Simulation summary

* CH4N3Rb in Pnma: r2SCAN+rVV10 heat capacity at constant volume (50 K) 31.5 J/(mol K), heat capacity at constant volume (100 K) 55.8 J/(mol K), heat capacity at constant volume (200 K) 79.2 J/(mol K), heat capacity at constant volume (298 K) 100.8 J/(mol K), heat capacity at constant volume (600 K) 147.6 J/(mol K), heat capacity at constant volume (1000 K) 177.3 J/(mol K)
* famatinite-type Cu3AsSe4: r²SCAN convex hull distance ΔE_hull 0.0 meV per atom, cohesive energy of the solid 3.28 eV/atom, total DOS at the Fermi energy 0.24 per eV per atom, bare linear specific-heat coefficient γ_b 4.48 mJ/(mol K²), crystallographic density D_x 5.64 g/cc; vs expt.: density = 5.61 g/cm³
* Sc5Rh2In4 in Pbam: r²SCAN convex hull distance ΔE_hull 0.0 meV per atom, cohesive energy of the solid 4.46 eV/atom, total DOS at the Fermi energy 0.45 per eV per atom, bare linear specific-heat coefficient γ_b 11.8 mJ/(mol K²), crystallographic density D_x 6.56 g/cc
* CaCu4Zn4 intermetallic in I4/m: r²SCAN convex hull distance ΔE_hull 81 meV per atom, cohesive energy of the solid 2.72 eV/atom, total DOS at the Fermi energy 0.37 per eV per atom, bare linear specific-heat coefficient γ_b 7.83 mJ/(mol K²), crystallographic density D_x 6.31 g/cc
* FeCoAl2 intermetallic in Fm-3m, P = 10 GPa: GGA-PBEsol lowest zone-center optical phonon frequency (negative if imaginary) 265.1 cm⁻¹, average linear thermal expansion coefficient at 300 K 7.037 ppm/°C, overall Grueneisen parameter (T = 300 K) 1.525, heat capacity at constant pressure (300 K) 86.12 J/(mol K), S_298.15 79.28 J/(mol K)
* BaAl2Cl8 (barium aluminum chloride) in P2/c: r2SCAN+rVV10 S_vib(50 K) 79 J/(mol K), S_vib(100 K) 175 J/(mol K), S_vib(200 K) 312 J/(mol K), S_vib(298 K) 407 J/(mol K), S_vib(600 K) 587 J/(mol K), S_vib(1000 K) 725 J/(mol K)
* MnPd8Cu2 in C2/m: r²SCAN convex hull distance ΔE_hull 14 meV per atom, cohesive energy of the solid 4.16 eV/atom, total DOS at the Fermi energy 0.82 per eV per atom, bare linear specific-heat coefficient γ_b 21.2 mJ/(mol K²), crystallographic density D_x 10.88 g/cc
* TaVC in P3m1: r²SCAN convex hull distance ΔE_hull 58 meV per atom, cohesive energy of the solid 7.32 eV/atom, total DOS at the Fermi energy 0.30 per eV per atom, bare linear specific-heat coefficient γ_b 2.10 mJ/(mol K²), crystallographic density D_x 10.92 g/cc, heat of formation with spin-orbit effects included -0.582 eV/atom
* CePtAl2 intermetallic in Cmcm: r²SCAN convex hull distance ΔE_hull 0.0 meV per atom, cohesive energy of the solid 5.18 eV/atom, total DOS at the Fermi energy 0.59 per eV per atom, bare linear specific-heat coefficient γ_b 5.56 mJ/(mol K²), crystallographic density D_x 7.79 g/cc, heat of formation with spin-orbit effects included -0.973 eV/atom
* Zn3MnS4 (zinc manganese sulfide) in I-42m: a learned potential, harmonic, on a structure that the potential relaxed and DFT didn't upper-to-lower edge frequency ratio of the lowest phonon band gap (machine-learning potential, 1 if no gap) 1.28, zero-point vibrational energy (ZPVE) from a machine-learning interatomic potential 39.8 meV per atom, S_vib (298 K, MLIP) 235.2 J/(mol K)
* Pd4Se (palladium selenide) in P-421c, (001) biaxial strain, ε = -3%: PBEsol+DMFT Sommerfeld coefficient γ 5.725 mJ/(mol K²)
* ε-Ti2N in P42/mnm: PBEsol+DMFT Sommerfeld coefficient γ 4.413 mJ/(mol K²)
* tetragonal zircon BiVO4 in I41/amd: PET-OMAD-S (machine-learned potential) lowest zone-center optical phonon frequency (negative if imaginary) 72.20 cm⁻¹, average linear thermal expansion coefficient at 300 K 8.392 ppm/°C, CTE perpendicular to c at 300 K 6.230 ppm/°C, linear thermal expansivity along c at 300 K 12.71 ppm/°C, overall Grueneisen parameter (T = 300 K) 1.256, heat capacity at constant pressure (300 K) 118.14 J/(mol K); vs expt.: BiVO4 (monoclinic, C2/c): linear thermal expansion coefficient = 4.664 10⁻⁶/K (ceramic, 298 to 508 K, dilatometry)
* Re3Ni intermetallic in Pm-3m, element: Ni: PBEsol, harmonic ω_upper/ω_lower for the first phonon band gap (PBEsol, 1 if none) 1.19, PBEsol zero-point energy 29.0 meV per atom, vibrational entropy at 298 K (PBEsol) 134.8 J/(mol K), average Ni vibrational frequency (PBEsol) 213 cm⁻¹, PBEsol average force constant of nickel 160 N/m, single-axis r.m.s. vibration amplitude of nickel at 0 K calculated with the PBEsol functional 0.0375 Å
* TiPd5Zn4 in P4/mmm: r²SCAN convex hull distance ΔE_hull 17 meV per atom, cohesive energy of the solid 3.70 eV/atom, total DOS at the Fermi energy 0.37 per eV per atom, bare linear specific-heat coefficient γ_b 8.7 mJ/(mol K²), crystallographic density D_x 9.82 g/cc
* Ni2Al3 with silver occupying 1 out of 8 nickel sites and antimony occupying 6 out of 12 aluminum sites: r²SCAN (remark: it fails the test of stability) volumetric change from elements to compound -8.40 %, formation enthalpy ΔH_f -0.248 eV/atom, signed distance to the convex hull of competing phases (negative if stable) 0.19 eV/atom